Compound & Symmetry & System & measured & Method & Remark & Result \\
\hline
CaFeAgP & No. 129 & - & - & r2SCAN meta-GGA & - & magnetic moment 0.00 μB/atom \\
Ga5As4Sb & No. 119 & - & - & GFN1-xTB (tight binding) & - & elastic constant C44 32.75 GPa; Poisson's ratio (Hill average) 0.296; Vickers hardness (empirical estimate) 4.005 GPa; longitudinal speed of sound in a polycrystal 4.234 km/s; transverse speed of sound in a polycrystal 2.280 km/s; elastic Debye temperature 258.9 K \\
Ca6Zn2N & Fm-3m & - & - & r2SCAN meta-GGA & metallic, and in good metals electrons carry most of the heat & bulk over shear modulus 1.87; longitudinal sound speed 4.59 km/s; transverse sound speed 2.56 km/s; mean sound speed 2.85 km/s; Debye temperature 282 K; minimum lattice thermal conductivity 0.60 W/(m K) \\
Be4SiN4 & No. 58 & - & - & HSE06 hybrid DFT & - & volume 7.4 Å³/atom \\
TaRu7 & P-6m2 & - & - & r2SCAN meta-GGA & - & volume 14.0 Å³/atom \\
Sc3Zn3Ga2 & No. 63 & - & - & r2SCAN meta-GGA & - & nearest neighbours (Zn–Ga) 2.47 Å; nearest neighbours (Sc–Zn) 2.83 Å \\
hafnium disulfide & No. 166 & n-type carriers & - & HSE06 + SOC & - & Seebeck coefficient at 600 K (doping 1e+18 per cm³) -661 μV/K; Seebeck coefficient at 600 K (doping 1e+19 per cm³) -463 μV/K; Seebeck coefficient at 600 K (doping 1e+20 per cm³) -268 μV/K; Seebeck coefficient at 600 K (doping 1e+21 per cm³) -101 μV/K \\
LiMgPSe4 & No. 82 & - & - & r2SCAN+rVV10 & - & nearest neighbours (P–Se) 2.21 Å; nearest neighbours (Li–Se) 2.52 Å; nearest neighbours (Mg–Se) 2.58 Å \\
ErO(OH) & P21/m & - & - & r2SCAN shifted to the HSE06 gap & - & refractive index at long wavelengths 1.83; electronic permittivity 3.34; refractive index at 589 nm 1.85; birefringence at long wavelengths 0.048; birefringence at 589 nm 0.049; Abbe number 54 \\
Ni10HgAu & No. 12 & - & - & r2SCAN meta-GGA & - & magnetic moment 0.55 μB/atom \\
calcium stannate & No. 63 & temperature: 300 K & CaSnO3 (Pnma): thermal conductivity = 0.0302 W/(cm K) (317.9 K, specimen density 5.08 g/cm3, 0.57% water absorption, second run), thermal conductivity = 0.03 W/(cm K) (337.4 K, specimen density 5.08 g/cm3, 0.57% water absorption, second run) & r2SCAN meta-GGA & - & lattice thermal conductivity (a) 19 W/(m K); lattice thermal conductivity (b) 7.5 W/(m K); lattice thermal conductivity (c) 12 W/(m K) \\
Ca2WN3 & No. 2 & - & - & r2SCAN meta-GGA & - & distance to the next valence band 1.63 eV \\
Cs2MgGe3Se8 & P212121 & - & a = 7.663, b = 12.724, c = 17.772 Å (293 K, diffraction, on the paper's own axes) & r2SCAN+D3 & - & lattice constant a 7.685 Å; lattice constant b 12.691 Å; lattice constant c 17.803 Å \\
KTlRuCl6 & No. 5 & - & - & r2SCAN+rVV10 & - & band centre from the valence band top (filled shells, Ru 4d) -3.36 eV; electrons per atom (filled shells, Cl 3p) 5.4; band centre from the valence band top (filled shells, Cl 3p) -2.78 eV \\
CrBr2 & C2/m & - & - & r2SCAN+U+rVV10 & - & mean on site force constant (Cr) 115 N/m; mean on site force constant (Br) 77 N/m \\
rocksaline MgMoN2(10-12) on top of cubic Ge(100) & - & - & - & r2SCAN+rVV10 & - & work of separation 1.40 J/m²; shortest distance across 1.84 Å; interface dipole 0.228 eV \\
MoPt2-type VPt2 & Immm & +2% biaxial strain in the (001) plane & - & HSE06 hybrid DFT & - & density of states within about 0.2 eV of the Fermi level 0.516 states/eV per atom; mean Fermi velocity 6.236 10⁵ m/s; energy relative to the unstrained cell 16.58 meV/atom; mean in-plane stress, positive in tension 9.061 GPa \\
Ta4W & No. 166 & uniaxially strained by -4.5% along [11-20] & - & r2SCAN meta-GGA & - & volume 17.4 Å³/atom \\
CsNaPdP2 & No. 63 & - & - & TASK & - & computed band gap 1.24 eV \\
YAM & No. 14 & N_O defect, Wyckoff position 4e at (0.43, 0.24, 0.62) & - & r2SCAN with HSE06 band edges & - & unpaired electrons (charge +3) 0.00; unpaired electrons (charge +2) 1; unpaired electrons (charge +1) 0.00; unpaired electrons (charge 0) 1; unpaired electrons (charge -1) 0.00 \\
TlPdTeO6 & P-31c & - & - & r2SCAN meta-GGA & - & states at Fermi level with spin-orbit coupling 0.39 per eV per atom \\
ZrVCo & No. 38 & - & - & r2SCAN meta-GGA & - & electrons per atom (filled shells, Zr 4d) 3.2; band centre from the Fermi level (filled shells, Zr 4d) -1.98 eV; electrons per atom (filled shells, V 3d) 4.0; band centre from the Fermi level (filled shells, V 3d) -1.56 eV; electrons per atom (filled shells, Co 3d) 7.8; band centre from the Fermi level (filled shells, Co 3d) -2.13 eV \\
Li3Sr2NbN4 & Pnnm & - & - & r2SCAN meta-GGA & - & mean Bader charge (Li) 0.86 e; mean Bader charge (Sr) 1.44 e; mean Bader charge (Nb) 2.15 e; mean Bader charge (N) -1.90 e \\
amorphous Al0.5Si0.5O0.7N0.7 on GaN & - & - & - & r2SCAN with hybrid band edges & a learned potential made the glass; this method failed a lab check: barrier for electrons & electron barrier 2.626 eV \\
selenium & No. 19 & neutral Li_i defect, supercell size: 32 atoms, reference: pure elements & - & r2SCAN meta-GGA & doubtful: it includes the strain energy of another functional's geometry & formation energy -1.24 eV \\
MgZr3N4 & I4/mmm & - & - & DFT (PBEsol) & - & lowest optical phonon at the zone centre (negative if imaginary) 198.1 cm⁻¹; resistivity from phonons at 300 K (in the basal plane) 14.75 μΩ cm; resistivity from phonons at 300 K (along c) 29.56 μΩ cm; electron-phonon coupling constant λ 0.510; electrons' mean free path at 300 K 7.377 nm \\
ScHfB4 & P6/mmm & - & - & r2SCAN meta-GGA & - & electron phonon coupling lambda 0.27; three lowest branches share of lambda 18 %; superconducting temperature 0.00 K; superconducting temperature anisotropic 0.00 K; Sommerfeld coefficient with phonon enhancement 3.9 mJ/(K² mol of formula units); states of both spins at Fermi level 0.21 per eV per atom \\
KSrVSe4 & No. 11 & - & - & r2SCAN+rVV10 & - & hole mass (along b) 0.39 m_e; hole mass (at 20° from [10−1]) 2.2 m_e; hole mass (at 4° from [101]) 7.3 m_e \\
CoInSn & No. 216 & - & - & r2SCAN meta-GGA & - & magnetic moment 0.00 μB/atom \\
diruthenium phosphide & No. 62 & - & - & r2SCAN meta-GGA & - & unscreened plasma energy of free electrons 2.32 eV; least unscreened plasma energy over polarisations 2.06 eV; sunlight absorbed by an opaque piece 42 %; daylight through a 10 nm film 16 %; width of hyperbolic range 0.00 eV; mean interband ε2 from 800 to 2500 nm 39 \\
cubic Zn2Ti3O8 & - & Al_Zn defect & - & r2SCAN with HSE06 band edges & further charges may be stable & transition level above valence band (+1/0) 4.02 eV; transition level below conduction band (+1/0) 0.39 eV \\
2H-silicon carbide & - & temperature: 300 K & - & r2SCAN meta-GGA & - & cubic forces at classical thermal displacements percent of harmonic 11; four phonon percent of heat carrying phonons scattering 1; tunnelling percent of conductivity 0.00 \\